DFT results

| formula | space group | system | method | mean atomic volume [Å3/atom] | observed |
|---|---|---|---|---|---|
| monoclinic La2Y3Ru2 | No. 12 | - | r²SCAN | 28.1 | - |
| tetragonal In3P2Sb | No. 139 | at 2 GPa | r2SCAN+SOC | 22.8 | - |
| rock-salt TaC | No. 225 | -1.5% (110) biaxial strain | PET-OMat-S (machine-learned potential) | 11.0 | unstrained TaC (Fm-3m): volume 11.04 Å³/atom (diffraction) |
| cubic Ti2WZn | No. 225 | - | r²SCAN | 15.5 | - |
| MgSO3·5H2O | P1 | - | r2SCAN+rVV10 | 8.8 | - |
| hexagonal Na3P | - | - | r²SCAN | 23.1 | volume 23.32 Å³/atom (165 K, diffraction) |
| orthorhombic Pd6AuAl2 | No. 69 | - | r²SCAN | 14.9 | - |
| rhombohedral InS | No. 160 | - | HSE06+D3 | 25.4 | InS (Pnnm): volume 23.29 Å³/atom (diffraction) |
| tetragonal V4CrNi | No. 123 | - | PET-OMat-S (machine-learned potential) | 12.7 | - |
| hcp Er | - | - | PBE | 30.9 | volume 30.64 Å³/atom (diffraction) |
| rhombohedral Cr2W3O12 | No. 148 | - | r2SCAN+U | 17.0 | - |
| zinc-blende HgTe | - | - | MACE-MPA-0 (machine-learned potential) | 37.1 | volume 33.85 Å³/atom (diffraction) |
| FeMo3S4 | P-1 | - | r²SCAN | 17.0 | volume 16.79 Å³/atom (diffraction) |
| rhombohedral AlZn3 | No. 166 | +3% (0001) biaxial strain | PBEsol | 15.0 | - |
| orthorhombic Cu2GeTe3 | No. 44 | - | PET-OMat-S (machine-learned potential) | 27.5 | - |
| rutile SnO2 | P42/mnm | -1% uniaxial strain along [001] | rigid-ion Morse (force field) | 11.9 | unstrained SnO2 (P42/mnm): volume 11.92 Å³/atom (diffraction) |
| L12 ZrAl3 | - | - | HSE06 | 17.0 | ZrAl3 (I4/mmm): volume 17.28 Å³/atom (diffraction) |
| tetragonal SrCa2AsCl3 | No. 123 | - | r2SCAN+rVV10 | 28.5 | - |
| trigonal AlRuIrO6 | No. 163 | - | r²SCAN | 9.8 | - |
| orthorhombic Pr2(CN2)NBr | No. 65 | - | HSE06 | 18.2 | - |
| tetragonal K3Na2AuO2Te | No. 115 | +1% (001) biaxial strain | r2SCAN+D4 | 26.9 | - |
| orthorhombic Sr8In2Al | No. 71 | - | r²SCAN | 39.8 | - |
| tetragonal Cr5Si3 | - | - | r2SCANh | 12.9 | volume 12.18 Å³/atom (diffraction) |
| Cu4OI2 | P222 | - | r2SCAN+rVV10 | 20.8 | - |